First-principles data

Q: What does PET-OMAD-S+D3(BJ) (machine-learned potential) give for tungstenite (tungsten(IV) sulfide) (P6_3/mmc)?
A: The volume is 16.5 Å^3/atom.
In experiments on it, the volume is 17.68 Å³/atom (diffraction).

Q: What does r2SCAN+rVV10 give for TlSbH2F8 (C2/m)?
A: The volume is 14.5 Å^3/atom.

Task: estimate the r2SCAN+rVV10 result for TlCsGeBr4 (I4mm).
Answer: volume 35.9 Å^3/atom

Task: estimate the r2SCAN meta-GGA result for La2Pt3CuP4 (P-4m2).
Answer: volume 17.8 Å^3/atom

Task: estimate the r2SCAN meta-GGA result for Ga6Mn6Zr (Imm2).
Answer: volume 15.1 Å^3/atom

Task: estimate the r2SCAN+rVV10 result for Ge3Se2S (Pnma).
Answer: volume 22.9 Å^3/atom

Q: What does r2SCAN meta-GGA give for B20 RuGe (P2_13)?
A: The volume is 14.3 Å^3/atom.

Q: What does PET-OMat-S (machine-learned potential) give for Ti3Co3RhAl (C2221)?
A: The volume is 13.4 Å^3/atom.

Task: estimate the DFT (PBEsol) result for AlPtY2 (Amm2).
Answer: volume 22.9 Å^3/atom

Q: What does DFT (PBEsol) give for La4InSbS9 (P41212)?
A: The volume is 24.2 Å^3/atom.
Measurements on it find a volume of 24.90 Å³/atom (293 K, diffraction).

Task: estimate the r2SCAN+rVV10 result for Tl3La2BiTe6 (C2/m).
Answer: volume 36.6 Å^3/atom

Q: What does DFT (PBEsol) give for Y3N2S (P-3m1)?
A: The volume is 16.2 Å^3/atom.

Task: estimate the r2SCAN+rVV10 result for ZrNaCsS3 (Cmcm).
Answer: volume 28.4 Å^3/atom

Task: estimate the r2SCAN meta-GGA result for Ni4YLa (F-43m).
Answer: volume 15.7 Å^3/atom

Q: What does r2SCAN meta-GGA give for ZrTaAg (P4/nmm)?
A: The volume is 19.2 Å^3/atom.

Q: What does HSE06+D3 give for HgMgBaSb2 (P3m1)?
A: The volume is 30.3 Å^3/atom.

Q: What does r2SCAN+rVV10 give for CaLa2P (R-3m)?
A: The volume is 36.3 Å^3/atom.

Q: What does TM give for TiNbN (P31m)?
A: The volume is 12.8 Å^3/atom.

Q: What does r2SCAN meta-GGA give for In2Pt3Si (Cmcm)?
A: The volume is 18.3 Å^3/atom.

Q: What does TM give for GaPO4 (gallium(III) phosphate) (F-43m)?
A: The volume is 18.9 Å^3/atom.
In experiments on GaPO4 (P3121), the volume is 12.60 Å³/atom (173 K, diffraction).

Q: What does HISS+SOC give for V4MoHf (F-43m)?
A: The volume is 14.7 Å^3/atom.

Task: estimate the r2SCAN+rVV10 result for NbRb3Po4 (I-43m).
Answer: volume 43.7 Å^3/atom

Task: estimate the r2SCAN+SOC result for HfTiNbIn (P4mm).
Answer: volume 19.6 Å^3/atom

Task: estimate the B1WC result for AlGaNP (P3m1) (P = 3 GPa).
Answer: volume 14.8 Å^3/atom

Q: What does r2SCAN meta-GGA give for PtAsTe (P2_13)?
A: The volume is 21.5 Å^3/atom.

Q: What does r2SCAN meta-GGA give for AlFe4Ti2Sb (P4/mmm)?
A: The volume is 12.6 Å^3/atom.

Q: What does r2SCAN meta-GGA give for In2Pt3Ca (P6/mmm)?
A: The volume is 20.3 Å^3/atom.

Task: estimate the EAM (force field) result for gamma-CuTi (ε_biax = -1.2% in the (100) plane).
Answer: volume 14.8 Å^3/atom
When unstrained CuTi (P4/nmm) is measured, the volume is 14.22 Å³/atom (diffraction).

Task: estimate the OFR2 result for ordered Sn0.25Si0.75 (Pmmn).
Answer: volume 23.1 Å^3/atom

Task: estimate the PBEsol+D3 result for Mg3SeTe2 (I-4m2).
Answer: volume 29.9 Å^3/atom

Task: estimate the SG4 result for Zr4C2SO (R-3m).
Answer: volume 13.7 Å^3/atom

Task: estimate the r2SCAN meta-GGA result for IrGdSr2O6 (C2/m).
Answer: volume 14.0 Å^3/atom